The element zirconium (Zr) has an atomic electron affinity of 42 kJ/mol.

What is the atomic electron affinity of tungsten (W)? It is 79 kJ/mol.

The measured atomic electron affinity of selenium (Se) is 195 kJ/mol.

The atomic electron affinity of tantalum (Ta) is 32 kJ/mol.